DFT results

crystal & symmetry & system & functional & remark & result & measured \\
\hline
Ba$_2$BiTaO$_6$ & C2/m, #12 & - & r2SCAN shifted to the HSE06 gap with spin–orbit coupling & - & direct optical absorption onset E$_{onset}$ at 1 μm⁻¹ 3.05 eV; calculated onset energy in excess of the band gap E$_g$ 0.09 eV; direct optical absorption onset E$_{onset}$ at 10 μm⁻¹ 3.63 eV; direct contribution to the absorption coefficient at 589 nm 0.00 per μm; ideal solar cell efficiency for a 0.5 μm thick absorber with direct absorption only 3.9 % & - \\
Cu$_2$HgSiTe$_2$S$_2$ & C2, #5 & - & r2SCAN's bands fitted to HSE06's (with spin-orbit coupling) & - & E$_g$ used (HSE06+SOC) 1.01 eV & - \\
PtNi$_2$Si & I4/mcm, #140 & - & r2SCAN-L & - & calculated band gap 0.00 eV & - \\
Ca$_2$NiSbO$_6$ & P-1, #2 & - & r2SCAN+U & - & G-modulus 79.0 GPa; modulus of elasticity in tension 202 GPa; Poisson ratio 0.28; mass density 5.20 g/cm^3; bulk modulus B 149 GPa; universal elastic anisotropy index 0.24 & - \\
(0 1 0)-oriented MoRu$_3$ surface & Pmmn, #59 & terminated by half a layer of Ru over MoRu & DFT-r2SCAN & - & surface energy γ 3.23 J m⁻² & - \\
MgMn$_2$F$_6$ & P4$_2$/mnm, #136 & - & r2SCAN+U & - & upper limit of the phonon spectrum 538 cm⁻¹; maximum ω$_{LO}$(Γ) 538 cm⁻¹; average phonon frequency 268 cm⁻¹; Θ$_D$ from the first moment of the phonon DOS 515 K; width of the largest phonon bandgap 0 cm⁻¹; zero-point energy (ZPE) 49.9 meV/atom & - \\
hexagonal YGa$_2$ (10-11)/rhombohedral MgCN$_2$ (01-12) interface & - & - & r2SCAN+rVV10 with HSE06 band edges & this method failed a lab check: a barrier's change between two metals on one substrate & n-type Schottky barrier 1.89 eV; p-type Schottky barrier 3.14 eV & - \\
(1 1 0)-oriented Sr$_2$HgAsSb surface & Cmc2$_1$, #36 & 8.8 Å thick & DFT-HSE06 & - & surface ionization potential 3.14 eV & - \\
CsCl-type RbI & Pm-3m, #221 & - & DFT-PBEsol & - & compression modulus 14 GPa & bulk modulus 13.7 GPa (extrapolated to zero pressure, where this structure is unstable, at 300 K, by x-ray diffraction under compression, on a polycrystal) \\
P4/mmm TiAl(101) on I41/a CaZnF4(112) & - & - & r2SCAN+rVV10 & this method failed a lab check: work of separation & ideal work of separation 1.31 J m⁻² & - \\
Mo$_3$S$_4$Se$_2$ & P3m1, #156 & - & rVV10 & - & lowest zone-center optical phonon frequency (negative if imaginary) 21.19 cm⁻¹ & - \\
BaNiSi & Cmce, #64 & - & DFT-r2SCAN & - & formation energy -0.53 eV per atom & - \\
Ba$_2$In$_2$O$_5$ & I-42m, #121 & - & DFT-r2SCAN & - & zz component of the Ba electric-field-gradient tensor in its principal axis system 7.92 ×10²¹ V/m²; Ba quadrupolar asymmetry parameter η$_Q$ 0.13; magnitude of the Ba quadrupole coupling constant 45.2 MHz; highest nuclear quadrupole resonance frequency of barium 22.7 MHz; zz component of the In electric-field-gradient tensor in its principal axis system 12.1 ×10²¹ V/m²; In quadrupolar asymmetry parameter η$_Q$ 0.97 & - \\
LiAlGeS$_4$ & I-4, #82 & - & DFT-r2SCAN & - & E_above_hull 17 meV/atom; cohesive energy of the solid 3.98 eV per atom; mass density 2.59 g/cm^3 & - \\
ZnTi5N6 & C2/m & (10-1) surface & DFT-r2SCAN & - & E$_{vac}$ − E$_F$ 2.83 eV & - \\
Ca$_2$Al$_2$O$_5$ & Ima2, #46 & oxygen-site nitrogen, 8c site (0.14, 0.06, 0.48) & r2SCAN with HSE06 band edges & further charges may be stable & ε(2+/0) − E$_v$ 0.78 eV; E$_c$ − ε(2+/0) 4.52 eV; ε(0/−) − E$_v$ 2.02 eV; E$_c$ − ε(0/−) 3.28 eV & - \\